Simulation summary

With DFT (r2SCAN), we obtain for SnY₂ (P6₃/mmc, hexagonal) a volume per atom of 27.7 Å3/atom.
With r2SCAN, for the best-conducting or the mean polarisation, we obtain for HgMg₂ (I4₁/amd, tetragonal) a lowest plasmon excitation energy (polarization-averaged or polarized along the best-conducting direction) of 10.35 eV.
Calculations on ordered AlAs₀.₅P₀.₅ (P3m1, trigonal) with DFT-PBEsol yield an elastic stiffness constant C33 of 158.9 GPa, an elastic stiffness constant C44 of 33.19 GPa, a Poisson's ratio (Voigt–Reuss–Hill average) of 0.280, a Vickers hardness (empirical model) of 6.174 GPa, a polycrystalline longitudinal sound velocity of 6.604 km s⁻¹ and a v_t (polycrystal) of 3.653 km s⁻¹.
Calculations on CaCdIn₆ (Fm3̄m, cubic) (wavelength: 633, thickness: 10) with DFT-PBEsol yield a ⟨σ_abs⟩/V over the 700–1350 nm band for a small sphere in H₂O of 1.1 μm² per μm³ and a mean imaginary relative permittivity ε″ due to interband transitions in the 800–2500 nm range of 75.1.
With DFT (r2SCAN), we obtain for LiV(PO4)(OH) (P-1) a net spin moment of 0.22 μB per atom.
Calculations on zinc-blende ZnS with GW (G0W0 from PBEsol) yield a computed minimum direct energy gap of 3.349 eV. In the lab, it shows a band gap of 3.54 eV (zincblende, 300 K, direct).
With DFT (r2SCAN), we obtain for LiMgIn2 (Pmm2) a net spin moment of 0.00 μB per atom.
With DFT-PBEsol, we obtain for PbPtSeTe (R3m, rhombohedral) a softest optical mode frequency at q = 0 (negative if unstable) of 30.83 1/cm.
Calculations on C₃Hf₂Ta (P3̄m1, trigonal) with DFT-PBEsol yield an elastic stiffness constant C33 of 539.4 GPa, an elastic stiffness constant C44 of 234.2 GPa, a Poisson's ratio (Voigt–Reuss–Hill average) of 0.199, a polycrystalline longitudinal sound velocity of 6.500 km s⁻¹, a v_t (polycrystal) of 3.983 km s⁻¹ and a Debye temperature from elastic constants of 575.9 K.
Calculations on ZrO2 (P42/nmc) (+1% uniaxial strain along [110]) with DFT-PBE yield a volume per atom of 11.5 Å3/atom. In the lab, unstrained ZrO2 (P42/nmc) shows a volume of 11.16 Å³/atom (diffraction).
Calculations on Mn₃Se₅Tl₄ (Cm, monoclinic) with r2SCAN+rVV10 yield a density of 6.89 g cm⁻³ and an E_coh of 3.43 eV/atom.
Calculations on La2AlSi (Amm2) with DFT-PBEsol yield a density of 5.25 g cm⁻³ and a D(E_F) of 1.03 per eV per atom.
Calculations on ordered Hg₀.₅Cd₀.₅S (P3m1, trigonal) with hybrid DFT (HSE06) yield a computed energy band gap of 1.15 eV.
With bond-order (force field), we obtain for ZnTe (F-43m) (-1% biaxial strain in the (110) plane) an E(ε) − E(0) of 1.578 meV atom⁻¹ and a direction-averaged in-plane stress σ_ip (positive for tension) of -0.925 GPa.
Calculations on BeLa₂NiO₆ (Fm3̄m, cubic) with r2SCAN+U yield a ΔE_f of -2.69 eV/atom.
With r2SCAN+D3(BJ), we obtain for a freestanding sheet of ordered InSe₀.₇₅S₀.₂₅ (Cm, monoclinic) (1-layer) a cleaving energy of 0.25 J m⁻².
With vdW-DF, we obtain for ordered Mg₀.₅Zn₀.₅O (Pmc2₁, orthorhombic) (strained +4.5% in shear between [001] and [100]) a computed energy band gap of 2.15 eV. Experimentally, Mg0.5Zn0.5O (alloy, P63mc) has a band gap of 4.5 eV (film).
Calculations on LuAgZnS3 (R3m) with DFT (r2SCAN) (remark: without LO-TO splitting) yield a highest phonon wavenumber at q = 0 (without LO–TO splitting) of 377 1/cm.
Calculations on ordered K₀.₇₅Li₀.₂₅F (Pm3̄m, cubic) with DFT-PBEsol yield a bulk modulus K of 38 GPa.
Calculations on AuIO₄ (Cc, monoclinic) with DFT-PBE yield a net spin moment of 0.00 μB per atom.
Calculations on Ba₂ClCuO₂ (R3̄m, rhombohedral) (uniaxial strain ∥ [0001]: +1.5%, transverse dimensions constant) with hybrid DFT (HSE06) yield a computed minimum direct energy gap of 3.974 eV.
Calculations on silver tetrafluoroaurate (AgAuF₄) (P4/mbm, tetragonal) with r2SCAN+rVV10 yield a dn_avg/dP of 41.58 10⁻³ per GPa, a largest stress-optical coefficient of 28.7 per TPa, a maximum acousto-optic figure of merit M_2 for longitudinal waves of 205.17 10⁻¹⁵ s³/kg and a maximum n⁷p²/(ρv) for Brillouin scattering of 4354.2 10⁻⁹ m² s/kg.
With DFT (r2SCAN), we obtain for LaSn₂ (Cmmm, orthorhombic) a density of 7.00 g cm⁻³ and a D(E_F) of 0.46 per eV per atom.
Calculations on CuRu (P6̄m2, hexagonal) with optB88-vdW yield a volume per atom of 13.4 Å3/atom.